{"formula": "CsRh2As2", "sg": "I4/mmm", "xc": "r2SCAN meta-GGA", "zz component of the As electric-field-gradient tensor in its principal axis system [×10²¹ V/m²]": -6.48, "EFG asymmetry (As)": 0.00, "absolute value of eQV_zz/h at the arsenic nucleus [MHz]": 48.7, "max. NQR freq. (As) [MHz]": 24.4}
{"formula": "Cs3Bi2I6Cl3", "sg": "P-3m1", "xc": "optB88-vdW", "lattice constant a [Å]": 8.264, "c [Å]": 9.997, "measured": "a = 8.244, c = 10.034 Å (trigonal layered <111> halide perovskite, 300 K, synchrotron powder XRD refinement)"}
{"formula": "Zr4C3S", "sg": "Cmmm", "xc": "revTPSS", "mean density of states in a window of roughly ±0.4 eV centred on EF [states/eV per atom]": 0.289}
{"formula": "Na2NiO2", "sg": "Cmc21", "case": "at 300 K", "xc": "r²SCAN+U", "phonon frequency at which cumulative κ_lat reaches 50% of the total [cm⁻¹]": 117, "phonon frequency at which cumulative κ_lat reaches 90% of the total [cm⁻¹]": 263}